Computed values

LaPtO3 (P21/c) | r2SCAN meta-GGA | enthalpy of formation: -2.19 eV/atom
Ca2NI (R-3m) | GGA-PBE | enthalpy of formation: -1.22 eV/atom
KSi2BS6 (P1) | r2SCAN meta-GGA | enthalpy of formation: -0.82 eV/atom
CrP4 (C2/c) | GGA-PBE | enthalpy of formation: -0.32 eV/atom
Na2GeS3 (Cmc21) | MACE-MPA-0+D3(BJ) (machine-learned potential) | enthalpy of formation: -0.93 eV/atom
Zr6Co2Cu (I4/mcm), nonmagnetic calculation | r2SCAN meta-GGA | enthalpy of formation: -0.14 eV/atom
Th3B2C3 (P2/m) | r2SCAN meta-GGA | enthalpy of formation: -0.54 eV/atom
CsAg3Te2 (P-3m1) | r2SCAN meta-GGA | enthalpy of formation: -0.44 eV/atom
delafossite AgScO2 (R-3m) | r2SCAN meta-GGA | enthalpy of formation: -2.50 eV/atom
Hg2PCl2 (C2/m) | r2SCAN meta-GGA | enthalpy of formation: -0.59 eV/atom
PrRu2B2 (Fddd) | r2SCAN meta-GGA | enthalpy of formation: -0.57 eV/atom
Rb2PbSnO3 (R3m) | r2SCAN meta-GGA | enthalpy of formation: -1.48 eV/atom
Sr3Au2O6 (Amm2) | r2SCAN meta-GGA | enthalpy of formation: -1.84 eV/atom
cubic Laves phase YAl2 | r2SCAN meta-GGA | enthalpy of formation: -0.58 eV/atom [experiment: formation enthalpy -160.4 kJ/mol (Calvet calorimetry)]
Na4CuMn5O10 (C2/m) | r2SCAN meta-GGA | enthalpy of formation: -1.91 eV/atom
Hf2TaC2N (P-3m1) | r2SCAN meta-GGA (remark: doubtful: it includes the strain energy of another functional's geometry) | enthalpy of formation: -1.37 eV/atom
Na7O2Br3 (I4/mmm) | r2SCAN meta-GGA | enthalpy of formation: -1.61 eV/atom
AgSbO3 (P4/mbm) | DFT-LDA | enthalpy of formation: -1.02 eV/atom
Pt3CoSi4 (Cm) | MS2 (remark: doubtful: it includes the strain energy of another functional's geometry) | enthalpy of formation: -0.55 eV/atom
ScGaInN3 (Pm), 1 + 1 superlattice | SevenNet-l3i5+D3(BJ) (machine-learned potential) | enthalpy of formation: -0.73 eV/atom
Ca2Ni3F12 (R-3) | r²SCAN+U | enthalpy of formation: -2.78 eV/atom
BaRe2B6 (Immm) | r2SCAN meta-GGA | enthalpy of formation: -0.21 eV/atom
BaGaSnH (P3m1) | GGA-PBEsol | enthalpy of formation: -0.57 eV/atom
galena (PbS) (Fm-3m) | PET-OMat-S (machine-learned potential) | enthalpy of formation: -0.55 eV/atom [experiment: formation enthalpy -100.4 kJ/mol (298 K)]
anti-Ruddlesden-Popper Sr4Sb2O (I4/mmm) | r²SCAN+rVV10 | enthalpy of formation: -1.84 eV/atom
SrTaO2N (Imma) | r2SCAN meta-GGA | enthalpy of formation: -2.61 eV/atom
MnUNS (P4/nmm) | r²SCAN+rVV10 | enthalpy of formation: -1.34 eV/atom
CoS (Fm-3m) | r2SCAN meta-GGA | enthalpy of formation: -0.38 eV/atom [experiment: CoS (P63/mmc): formation enthalpy -80.8 kJ/mol (298 K)]
TiWAlC (P63mc) | r2SCAN meta-GGA | enthalpy of formation: -0.53 eV/atom
KVWO6 (P41) | r2SCAN meta-GGA | enthalpy of formation: -2.44 eV/atom
CaIrSb (P-62m) | r2SCAN meta-GGA | enthalpy of formation: -0.69 eV/atom
Ca3AsBr3 (Pm-3m) | r2SCAN meta-GGA | enthalpy of formation: -2.05 eV/atom